DFT (LDA) predicts that delta′-LiAl3 (Pm-3m) has a volume of 15.5 Å³/atom.
linear response in r2SCAN predicts that CeIrPt4Si (P4/mmm) has an electron-phonon coupling λ in r2SCAN of 0.18.
In experiments on MgF2 (P42/mnm), the volume is 10.87 Å³/atom (diffraction). DFT (LDA) predicts that sellaite (magnesium difluoride) has a volume of 10.7 Å³/atom.
r2SCAN+D4 gives BiBr3Li2Se (P3m1) a net magnetic moment of 0.00 μB/atom.
r2SCAN+U gives Ni2O4Pt (Cmmm) a theoretical least direct gap of 2.46 eV.
DFT (r2SCAN) gives HfTi2N3 (I4/mmm) a density of states within about 0.2 eV of the Fermi level of 0.358 states/eV per atom, a shear modulus (Hill average) of 180.4 GPa, a Young's modulus (Hill average) of 444.9 GPa, an elastic constant C11 of 539.8 GPa, an elastic constant C12 of 201.5 GPa and an elastic constant C13 of 120.9 GPa.
DFT (r2SCAN) gives a neutral Cd vacancy (site 6 of 6) in Cd6Se5Te (P1) (24-atom cell) (remark: doubtful: the moment doesn't fit the electron count, so bands are partly filled on this k-mesh) a net spin moment of the cell of 1.495 μB and a largest spin moment on one atom of 0.237 μB.
HSE06@PBE gives zinc silicofluoride (ZnSiF6) (P4/mmm) a theoretical smallest direct gap of 5.411 eV.
DFT-PBE gives AgAlCu (P3m1) (on the lattice of PtCuAl) a theoretical band gap of 0.00 eV.
DFT (r2SCAN) gives Au3Cs (P-62m) a volume of 31.9 Å³/atom.
DFT-PBEsol gives a (11-20)-oriented surface of L11 CuNi (7.4 Å film) a mean distance to the nearest neighbour of 2.402 Å, a distance between the film's outermost nuclei of 6.165 Å and a shortest distance between two atoms of 2.346 Å.
DFT (r2SCAN) gives Th2MnAs2O2 (P-4m2) a density of 8.46 g/cm³ and a cohesive energy of 6.20 eV/atom.
DFT (r2SCAN) gives Fe2Pt (I4/mmm) a volume of 13.2 Å³/atom.
r2SCAN+rVV10 gives Ge3PdPt2Ti3 (P3m1) a formation energy of -0.86 eV/atom.
r2SCAN+rVV10 gives As5Nd4Te3 (Pm) a formation energy of -1.33 eV/atom.
In experiments on Ho2S3 (δ, P21/m), the density is 6.06 g/cm³. DFT (r2SCAN) gives holmium sesquisulfide (Ho2S3) (R-3) a density of 5.47 g/cm³ and an energy above competing phases of 26 meV/atom.